DFT results

According to r²SCAN, CrRh3As4 (space group Pm) (remark: metallic, and in good metals electrons carry most of the heat) has a bulk over shear modulus of 2.17, a longitudinal sound speed of 5.12 km/s, a transverse sound speed of 2.73 km/s, a mean sound speed of 3.05 km/s, a Debye temperature of 364 K and a minimum lattice thermal conductivity of 0.94 W/(m K).
At the r²SCAN level, tetragonal MnRu5Al4 (space group P4/mmm, no. 123) (remark: metallic, and in good metals electrons carry most of the heat) shows a bulk over shear modulus of 1.78, a longitudinal sound speed of 6.76 km/s, a transverse sound speed of 3.83 km/s, a mean sound speed of 4.26 km/s, a Debye temperature of 536 K and a minimum lattice thermal conductivity of 1.4 W/(m K).
At the r²SCAN level, MnCr2HfS6 (space group R3) shows a bulk over shear modulus of 1.90, a longitudinal sound speed of 5.62 km/s, a transverse sound speed of 3.12 km/s, a mean sound speed of 3.48 km/s, a Debye temperature of 391 K and a minimum lattice thermal conductivity of 0.94 W/(m K).
At the r²SCAN level, orthorhombic Ag(O2)F (space group C2221, no. 20) shows a bulk over shear modulus of 3.88, a longitudinal sound speed of 2.65 km/s, a transverse sound speed of 1.16 km/s, a mean sound speed of 1.31 km/s, a Debye temperature of 160 K and a minimum lattice thermal conductivity of 0.47 W/(m K).
According to r²SCAN, hexagonal GdV6Sn6 (space group P6/mmm, no. 191) (remark: metallic, and in good metals electrons carry most of the heat) has a bulk over shear modulus of 1.16, a longitudinal sound speed of 4.96 km/s, a transverse sound speed of 3.14 km/s, a mean sound speed of 3.46 km/s, a Debye temperature of 385 K and a minimum lattice thermal conductivity of 0.87 W/(m K).
According to r²SCAN, NiSiAsP2 (space group Cm) (remark: metallic, and in good metals electrons carry most of the heat) has a bulk over shear modulus of 1.82, a longitudinal sound speed of 6.59 km/s, a transverse sound speed of 3.71 km/s, a mean sound speed of 4.13 km/s, a Debye temperature of 485 K and a minimum lattice thermal conductivity of 1.2 W/(m K).
According to r²SCAN, YSc2Sn (space group Cmcm) (remark: metallic, and in good metals electrons carry most of the heat) has a bulk over shear modulus of 1.55, a longitudinal sound speed of 5.08 km/s, a transverse sound speed of 2.99 km/s, a mean sound speed of 3.32 km/s, a Debye temperature of 332 K and a minimum lattice thermal conductivity of 0.70 W/(m K).
According to r²SCAN, La3Ga2Si4 (space group C2/m) (remark: metallic, and in good metals electrons carry most of the heat) has a bulk over shear modulus of 1.71, a longitudinal sound speed of 4.99 km/s, a transverse sound speed of 2.86 km/s, a mean sound speed of 3.18 km/s, a Debye temperature of 336 K and a minimum lattice thermal conductivity of 0.75 W/(m K).
According to r²SCAN, orthorhombic Tl2CaO4 (space group Cmcm, no. 63) has a bulk over shear modulus of 2.72, a longitudinal sound speed of 4.67 km/s, a transverse sound speed of 2.32 km/s, a mean sound speed of 2.60 km/s, a Debye temperature of 322 K and a minimum lattice thermal conductivity of 0.90 W/(m K).
At the r²SCAN level, orthorhombic BaPtCuIn5 (space group Imm2, no. 44) (remark: metallic, and in good metals electrons carry most of the heat) shows a bulk over shear modulus of 1.95, a longitudinal sound speed of 3.53 km/s, a transverse sound speed of 1.95 km/s, a mean sound speed of 2.17 km/s, a Debye temperature of 224 K and a minimum lattice thermal conductivity of 0.50 W/(m K).
According to r²SCAN, orthorhombic TbPd2Ge (space group Pnma, no. 62) (remark: metallic, and in good metals electrons carry most of the heat) has a bulk over shear modulus of 2.84, a longitudinal sound speed of 4.31 km/s, a transverse sound speed of 2.11 km/s, a mean sound speed of 2.37 km/s, a Debye temperature of 268 K and a minimum lattice thermal conductivity of 0.69 W/(m K).
When FeSb3 (skutterudite, Im-3) is measured, the mean speed of sound is 2.39 km/s (film, 295 K, 57Fe nuclear inelastic scattering) and the Debye temperature is 245 K (film, from elastic constants, nuclear inelastic scattering). According to r²SCAN, skutterudite iron triantimonide (remark: metallic, and in good metals electrons carry most of the heat) has a bulk over shear modulus of 1.41, a longitudinal sound speed of 4.41 km/s, a transverse sound speed of 2.66 km/s, a mean sound speed of 2.94 km/s, a Debye temperature of 302 K and a minimum lattice thermal conductivity of 0.64 W/(m K).
According to r²SCAN, tetragonal Nb2NiZn (space group P4/mmm, no. 123) (remark: metallic, and in good metals electrons carry most of the heat) has a bulk over shear modulus of 3.31, a longitudinal sound speed of 5.33 km/s, a transverse sound speed of 2.47 km/s, a mean sound speed of 2.78 km/s, a Debye temperature of 337 K and a minimum lattice thermal conductivity of 0.94 W/(m K).
According to r²SCAN, hexagonal SrPt (space group P63/mmc, no. 194) (remark: metallic, and in good metals electrons carry most of the heat) has a bulk over shear modulus of 2.34, a longitudinal sound speed of 3.38 km/s, a transverse sound speed of 1.76 km/s, a mean sound speed of 1.97 km/s, a Debye temperature of 194 K and a minimum lattice thermal conductivity of 0.42 W/(m K).
According to r²SCAN, 2H-silver gallate has a bulk over shear modulus of 3.28, a longitudinal sound speed of 5.57 km/s, a transverse sound speed of 2.59 km/s, a mean sound speed of 2.92 km/s, a Debye temperature of 380 K and a minimum lattice thermal conductivity of 1.1 W/(m K).
According to r²SCAN, orthorhombic trirubidium arsenate (Rb3AsO4) (space group Pnma, no. 62) has a bulk over shear modulus of 2.19, a longitudinal sound speed of 3.75 km/s, a transverse sound speed of 2.00 km/s, a mean sound speed of 2.23 km/s, a Debye temperature of 243 K and a minimum lattice thermal conductivity of 0.58 W/(m K).
According to r²SCAN, orthorhombic La4GaC (space group Cmc21, no. 36) (remark: metallic, and in good metals electrons carry most of the heat) has a bulk over shear modulus of 2.74, a longitudinal sound speed of 3.05 km/s, a transverse sound speed of 1.51 km/s, a mean sound speed of 1.70 km/s, a Debye temperature of 165 K and a minimum lattice thermal conductivity of 0.36 W/(m K).
At the r²SCAN level, tetragonal Hf2ZrNi4Sb4 (space group I-42m, no. 121) shows a bulk over shear modulus of 1.70, a longitudinal sound speed of 4.92 km/s, a transverse sound speed of 2.82 km/s, a mean sound speed of 3.14 km/s, a Debye temperature of 345 K and a minimum lattice thermal conductivity of 0.80 W/(m K).
At the r²SCAN level, CaPdF6 (space group R-3) shows a bulk over shear modulus of 1.35, a longitudinal sound speed of 3.32 km/s, a transverse sound speed of 2.03 km/s, a mean sound speed of 2.24 km/s, a Debye temperature of 275 K and a minimum lattice thermal conductivity of 0.70 W/(m K).
At the r²SCAN level, MgV2O6 (space group C2/c) shows a bulk over shear modulus of 1.77, a longitudinal sound speed of 5.87 km/s, a transverse sound speed of 3.33 km/s, a mean sound speed of 3.70 km/s, a Debye temperature of 463 K and a minimum lattice thermal conductivity of 1.2 W/(m K).
At the r²SCAN level, monoclinic Sm2CoGe2 (space group C2/m, no. 12) (remark: metallic, and in good metals electrons carry most of the heat) shows a bulk over shear modulus of 1.54, a longitudinal sound speed of 4.39 km/s, a transverse sound speed of 2.59 km/s, a mean sound speed of 2.87 km/s, a Debye temperature of 310 K and a minimum lattice thermal conductivity of 0.70 W/(m K).
According to r²SCAN, tetragonal V2WMn (space group P4/mmm, no. 123) (remark: metallic, and in good metals electrons carry most of the heat) has a bulk over shear modulus of 1.40, a longitudinal sound speed of 5.36 km/s, a transverse sound speed of 3.24 km/s, a mean sound speed of 3.58 km/s, a Debye temperature of 443 K and a minimum lattice thermal conductivity of 1.1 W/(m K).
At the r²SCAN level, tetragonal La2Pt2O5 (space group P42/m, no. 84) shows a bulk over shear modulus of 2.55, a longitudinal sound speed of 4.83 km/s, a transverse sound speed of 2.45 km/s, a mean sound speed of 2.75 km/s, a Debye temperature of 338 K and a minimum lattice thermal conductivity of 0.92 W/(m K).
According to r²SCAN, rhombohedral Ba2Mg12Al5 (space group R-3m, no. 166) (remark: metallic, and in good metals electrons carry most of the heat) has a bulk over shear modulus of 1.29, a longitudinal sound speed of 5.62 km/s, a transverse sound speed of 3.47 km/s, a mean sound speed of 3.83 km/s, a Debye temperature of 395 K and a minimum lattice thermal conductivity of 0.84 W/(m K).